First-principles data

Q: What does HSE06 give for trigonal HgNa$_2$K$_3$F$_9$ (#164)?
A: The sizes of the largest moments within atomic spheres (Hg) is 0.59 μB and the sizes of the largest moments within atomic spheres (F) is 0.23 μB.

Task: estimate the r2SCAN+U result for Rb2CrSnF6 (C2/m).
Answer: hole mass (at 17° from the normal to the bc plane) 3.4 m_e, hole mass (at 17° from c) 6.9 m_e and hole mass (along b) 8.2 m_e

Q: What does rVV10 give for Mo incorporated on the Te sublattice in trigonal InSiTe$_3$ (#162) (1 out of 18) (remark: doubtful)?
A: The net spin moment of the cell is 2 μB.

Task: estimate the r2SCAN result for orthorhombic Li$_2$O$_2$ (#62) (T = 300 K).
Answer: lattice thermal conductivity (a) 6.0 W/(m K), lattice thermal conductivity (b) 9.1 W/(m K) and lattice thermal conductivity (c) 5.7 W/(m K)

Q: What does PBEsol give for tetragonal AlAgZr$_2$ (#123) (uniaxially strained by +0.5% along [110])?
A: The lowest optical phonon at the zone centre (negative if imaginary) is 113.7 cm⁻¹.

Task: estimate the MACE-MPA-0 (machine-learned potential) result for Cu3Au-type SnPd$_3$.
Answer: volume 17 Å³ per atom
Experiment gives it a volume of 15.71 Å³/atom (diffraction).

Task: estimate the r2SCAN result for tetragonal GaMoRu$_2$ (#123).
Answer: volume 14 Å³ per atom

Q: What does r2SCAN give for Nb3NiSi3 (C2/m)?
A: The interband ε2 (0.5 eV) is 67, the interband ε2 (0.75 eV) is 50, the interband ε2 (1 eV) is 37, the interband ε2 (1.25 eV) is 31, the interband ε2 (1.5 eV) is 25 and the interband ε2 (2 eV) is 20.

Q: What does r2SCAN+U give for trigonal MnBiLiF$_6$ (#163)?
A: The mean Bader basin volume (Li) is 2.9 Å³, the mean Bader basin volume (Bi) is 17.6 Å³, the mean Bader basin volume (Mn) is 9.8 Å³ and the mean Bader basin volume (F) is 15.1 Å³.

Q: What does r2SCAN give for orthorhombic Cu$_3$PSe$_4$ (#31)?
A: The strongest infrared line is 341 cm-1, the strongest infrared line's intensity is 243 km/mol, the total infrared intensity is 741 km/mol and the highest polar longitudinal frequency is 379 cm-1.

Q: What does r2SCAN give for B2 RhGd?
A: The plasma frequency is 3.89 eV, the rms Fermi velocity is 5.41 ×10⁵ m/s, the resistivity times mean free path is 19.4 ×10⁻¹⁶ Ω m² and the spin polarisation of current is 21 %.

Q: What does r2SCAN+rVV10 give for tetragonal Cd$_{14}$GeTe$_{16}$ (#121)?
A: The net moment is 0.0 μB per atom.

Q: What does r2SCAN+rVV10 give for Ag₂BeSiTe₄ (I4̄, No. 82)?
A: The energy of formation is -0.2 eV per atom.

Task: estimate the r2SCAN+rVV10 result for monoclinic NpLaK$_2$Te$_4$ (#10).
Answer: electrons per atom (filled shells, K 3p) 6.0, band centre from the valence band top (filled shells, K 3p) -14.22 eV, electrons per atom (filled shells, La 5d) 1.8, electrons per atom (filled shells, La 4f) 0.2, band centre from the valence band top (filled shells, La 4f) -1.56 eV and electrons per atom (filled shells, Np 6d) 1.9

Task: estimate the r2SCAN result for triclinic Sn$_2$PtMg$_2$ (#2).
Answer: permittivity at 633 nm (ε1) 3.2 and permittivity at 633 nm (ε2) 19

Task: estimate the rSCAN result for cubic AlMn (#221) (biaxially strained by -1.6% in the (110) plane).
Answer: net moment 1.7 μB per atom